Li1 O3 Ru1 (space group R3c) / r2SCAN+rVV10 / density: 5.44 g/cm^3 / energy above the lowest-energy combination of other phases: -14 meV/atom / cohesive energy of the solid: 4.88 eV per atom
ordered Cd0.5Zn0.5S (space group P-4m2), at a pressure of 1 GPa / GGA-PBEsol / lowest ω_opt(Γ) (< 0 if imaginary): 60.11 cm-1 / average lattice thermal conductivity at 300 K: 13.93 W/(m·K) / in-plane (⊥ c) lattice thermal conductivity at 300 K: 14.37 W/(m·K) / lattice thermal conductivity parallel to c (300 K): 13.06 W/(m·K) / orientation-averaged phonon thermal conductivity at 300 K for isotopically pure material: 14.87 W/(m·K)
BaTb2CoO5 (space group Immm) / r2SCAN, at 300 K with vibrations / phonon-corrected volume V at 300 K from the r2SCAN meta-GGA: 14.06 Å³/atom
Au1 Cu2 In1 (space group P3m1) / GGA-PBEsol / elastic stiffness coefficient c33: 167.9 GPa / elastic stiffness coefficient c44: 34.51 GPa / polarization-averaged intraband plasma energy: 6.612 eV / ħω_p,ab: 6.337 eV / c-axis unscreened plasma energy: 7.132 eV / ρ × λ (directional average): 11.72 10⁻¹⁶ Ω m²
Co3 Cu3 O8 (space group P-4m2) / r2SCAN+U / largest local moment: 2.55 Bohr magnetons / saturation magnetization: 0.52 T / magnitude of the spin polarization at the Fermi level: 100 % / magnetic energy difference ΔE = E_other − E_FM (lowest-energy other order): 368 meV per magnetic atom
NaTiS2 (space group R-3m) / GGA-PBEsol / average volume per atom: 17 Å³/atom [measured: volume 17.87 Å³/atom (diffraction)]
C1 N2 Nb1 W2 (space group P3m1) / GGA-PBEsol / formation energy per atom: -0.6 eV per atom
ScInN2 (space group R-3m) / r²SCAN / electron band mass: 0.47 m0
In1 Pd2 Ti2 (space group P4/mbm) / r²SCAN / density: 8.30 g/cm^3 / energy above the lowest-energy combination of other phases: 8 meV/atom / cohesive energy of the solid: 4.53 eV per atom / DOS(E_F): 0.79 per eV per atom
NaAuF6 (space group Fm-3m) / r²SCAN / formation energy per atom: -1.6 eV per atom
Br4 Sb2 Zn5 (space group C2) / HSE / calculated bandgap: 2.0 eV
Mg1 N1 Ni1 (space group P-6m2) / r2SCAN+rVV10, from the optical spectrum / plasma frequency ω_p of the free electrons: 3.69 eV
Nb2MoBe2 (space group P4/mbm) / r²SCAN / density: 7.31 g/cm^3 / energy above the lowest-energy combination of other phases: -10 meV/atom / cohesive energy of the solid: 5.43 eV per atom / DOS(E_F): 0.53 per eV per atom
NbAl (space group I41/amd) / RPBE / average volume per atom: 17 Å³/atom
double perovskite Ca2NiWO6 / r2SCAN+U / density: 6.05 g/cm^3 / energy above the lowest-energy combination of other phases: -7 meV/atom
2H-silicon carbide, biaxially strained by -1% in the (10-10) plane / PET-OMat-S+D3(BJ) (machine-learned potential) / average volume per atom: 10 Å³/atom [measured: unstrained SiC (P63mc): volume 10.34 Å³/atom (diffraction)]